Calculated properties

HSE06 predicts that Cd4SnS5 in I4/mmm has a density of states within about 0.2 eV of the Fermi energy of 0.067 states/eV per atom.

HSEsol predicts that KAg3Cu4Al8Te16 in I-4 has a ΔEf of -0.48 eV per atom.

r2SCAN predicts that MnPt15Cu4 in P4/mmm has an EFG tensor eigenvalue Vzz for Mn of -0.34 ×10²¹ V/m², a quadrupole asymmetry parameter for manganese of 0.00, a Mn quadrupolar coupling constant CQ (absolute value) of 2.69 MHz and a highest NQR transition frequency for Mn of 0.806 MHz.

PBEsol+DMFT gives MgZnMo2P4 in P-3m1 a maximum dynamically screened moment of a d shell in the paramagnetic state of 0.099 Bohr magnetons, a max. d-shell μ_inst of 1.753 Bohr magnetons and a mass enhancement factor of 1.108.

PET-OMat-S (machine-learned potential) gives MoNiSn in P63/mmc a compression modulus of 162 GPa.

r2SCAN gives LaCo2Ga2B in P4/mmm a first-neighbor distance r(Co–B) of 2.00 Å, a first-neighbor distance r(Co–Ga) of 2.45 Å and a first-neighbor distance r(La–B) of 2.82 Å.

r²SCAN+U gives FeF3 in P42/mnm a site magnetic moment (max.) of 4.06 Bohr magnetons, a μ_0M_s of 0.00 T and a min(E_non-FM) − EFM of -92 meV per magnetic atom. Experimentally, FeF3 (Fd-3m) has an ordered moment of 3.32 μB (for Fe, by neutron scattering). Experimentally, FeF3 (R-3c) has a saturation magnetisation of 0.004 T (300 K, weak ferromagnetic moment).

r2SCAN predicts that Sr2AgAu2 in Immm has a ΔEf of -0.64 eV per atom.

LDA gives an ultrathin sheet of ZnCl2 (+0.75% equibiaxial in-plane strain) a lowest zone-center optical phonon frequency (negative if imaginary) of 131.8 cm^-1.

EAM (force field) gives Ta3Pd2 in I4/mmm (biaxially strained by -1.5% in the (100) plane) an elastic strain energy of 3.045 meV atom⁻¹ and an average in-plane stress (tensile positive) of -1.879 GPa.

r²SCAN+rVV10 gives niobium diselenide (0001) on a Ta2Se (001) substrate a W_sep of 0.556 J m-2, a minimum distance across the interface d_min of 3.27 Å and a V_CPD of 2.03 eV.

r²SCAN + spin-orbit coupling predicts that Bi5Al3Cl12 in R-3c has a VB spin splitting of 0.00 meV, a linear-in-k valence-band spin-splitting parameter of 0.00 eV Å, a conduction-electron spin splitting of 0.00 meV and a coefficient α of the linear-in-k spin splitting in the conduction band of 0.00 eV Å.

r2SCAN gives Ba3Si6O12N2 in P-3 a Fröhlich α (electrons) of 3.14, an electron polaron binding energy Ep of 155 meV, an electron polaron effective mass of 1.0 m0, a valence-band Fröhlich constant of 6.34 and a mean energy of the longitudinal polar phonons of 47 meV.

r2SCAN gives ordered Mg3In0.75Ga0.25 in P4/mmm a plasma frequency ωp of 7.27 eV, a Fermi-surface rms average of vF of 10.8 ×10⁵ m/s, a resistivity–mean free path product (ρλ) of 10.4 ×10⁻¹⁶ Ω m², a smallest intraband plasma frequency of 7.03 eV, a max. plasma freq. of 7.38 eV and a resistivity scaling figure of merit ρλ for the best axis of 10.1 ×10⁻¹⁶ Ω m².

r²SCAN+rVV10 shifted to the HSE06 gap predicts that Cs2Na2PuS4 in C2/m has a zero-frequency electronic refractive index of 2.14, a high-frequency dielectric constant ε∞ of 4.58, a n at 589 nm of 2.39, an optical anisotropy Δn in the long-wavelength limit of 0.160, a Δn at 589 nm of 0.339 and a direct optical absorption onset E_onset at 1 μm⁻¹ of 1.96 eV.

vdW-DF-cx gives Pb2SiC in P3m1 a density of states within about 0.2 eV of the Fermi energy of 0.445 states/eV per atom.

r2SCAN gives Cu2ZnSnS4 in Pmn21 (at 300 K) a median MFP of heat-carrying phonons of 200 nm, a median heat-carrier speed of 2.3 km s⁻¹ and a median lifetime of the phonons responsible for heat conduction of 74 ps.

PBE predicts that chalcopyrite ZnGeP2 has a ΔEf of -0.23 eV per atom. In the lab, it shows a formation enthalpy of -96.7 kJ/mol, or -0.251 eV/atom.

r²SCAN+U+rVV10 gives AgVCl5 in C2/c a me* at 13° from [10−1] of 3.2 m0, a me* at 14° from [101] of 6.8 m0 and an electron effective mass along b of 8.6 m0.

DD-RSH-CAM with spin-orbit coupling predicts that Tl2S in R3 (on the r2SCAN+rVV10 structure) has a calculated band gap of 1.17 eV. Experiment gives it a band gap of 1.12 eV (anti-CdI2-type superstructure, optical absorption).

r2SCAN predicts that Gd5Fe2B6 in R-3m has a B–B nearest-neighbor distance of 1.81 Å, a first-neighbor distance r(Fe–B) of 2.13 Å, a first-neighbor distance r(Gd–B) of 2.70 Å and a first-neighbor distance r(Gd–Fe) of 2.87 Å.

r2SCAN gives LiPdF3 in Immm an electron effective mass along b of 1.2 m0, an electron m* (∥ c) of 1.6 m0 and a me*[100] of 9.9 m0.

r²SCAN+U gives Co2OF3 in C2/m a magnetic transition temperature (MFA) of 1090 K and a Weiss constant θ of -251 K.

r²SCAN+rVV10 predicts that silicon aluminum oxynitride glass (Si0.58Al0.42O1.131N0.44) (remark: a learned potential made the glass) has a volumetric mass density of 2.87 g/cm^3.